Within r²SCAN+rVV10, CsLi3Mn4Sb4 (I4mm) is found to have a magnetic moment of 0.00 μB/atom.

Within r2SCAN, Rb2(N3)Br (R-3m) is found to have a magnetic moment of 0.00 μB/atom.

Mn2SbBr (R-3m, #166) was studied in r²SCAN+rVV10, where its D_calc equals 5.39 g/cm3, its energy relative to the most stable decomposition products equals 255 meV atom⁻¹ and its cohesive energy per atom equals 3.13 eV/atom.

BeZnS2 (P3m1) (+2% uniaxial strain along [0001]) was studied in PBEsol (remark: without LO-TO splitting), where its highest phonon wavenumber at q = 0 (without LO–TO splitting) equals 546 1/cm.

Within r²SCAN+D4, Bi2ThO4Cl2 (I4/mmm, #139) is found to have a minimum energy spacing between the highest and second-highest valence bands near the band edge of 0.19 eV, a mh* along the lightest direction of 0.74 m_e, a maximum eigenvalue of the hole effective-mass tensor of 3.42 m_e and an energy separation between the highest and second-highest valence bands at the VBM k-point of 0.48 eV.

In experiments on PdO (P42/mmc) at ambient pressure, the volume is 12.23 Å³/atom (diffraction). Within PBEsol, tetragonal PdO (P4_2/mmc, #131) (at a pressure of 10 GPa) is found to have a volume per atom of 11.7 A^3/atom.

In experiments on TeO2 (P41212), the density is 5.9 g/cm³ (paratellurite, single crystal, 293 K) and the cohesive energy is 3.57 eV per atom (heats of formation). α-TeO2 was studied in r²SCAN+rVV10, where its D_calc equals 6.06 g/cm3, its energy relative to the most stable decomposition products equals -64 meV atom⁻¹ and its cohesive energy per atom equals 3.85 eV/atom.

In experiments on BiSCl (Pnma), the volume is 25.33 Å³/atom (diffraction). Within r²SCAN+rVV10, BiSCl (P3m1, #156) is found to have a volume per atom of 28.1 A^3/atom.

NaCuMnS2 (sodium copper manganese sulfide) (P2_1/m, #11) was studied in r2SCAN, where its D_calc equals 3.76 g/cm3, its energy relative to the most stable decomposition products equals 19 meV atom⁻¹ and its cohesive energy per atom equals 3.77 eV/atom.

Hg6Si3Se11 (P1, #1) was studied in r2SCAN, where its E_form equals -0.33 eV/atom.

ordered Mg0.5Cd0.5Se (P3m1, #156) was studied in PBE, where its conduction-band effective mass equals 0.13 m_e.

Pd2BeSi (Fm-3m) was studied in r²SCAN, from the Fermi surface, where its ⟨ħω_p⟩ equals 8.16 eV.

Within HSE06, Cs6MgSi8 (cesium magnesium silicide) (Pa-3, #205) is found to have a calculated minimum vertical gap between the valence and conduction bands of 2.39 eV.

TiN: the TiN(001) surface with 1 Cl, 1 O and 1 Ti added, structure 0dcef9 was studied in PBEsol, where its energy change from the start equals 0.05 eV.

Ti4NiH5 (titanium nickel hydride) (Imm2, #44) was studied in r2SCAN, where its E_form equals -0.46 eV/atom.

GeS2 (Pnma, #62) (gap: HSE06, wavelength: 589, thickness: 500) was studied in r2SCAN, where its calculated Kane energy parameter of the lowest vertical band-to-band transition equals 0.00 eV.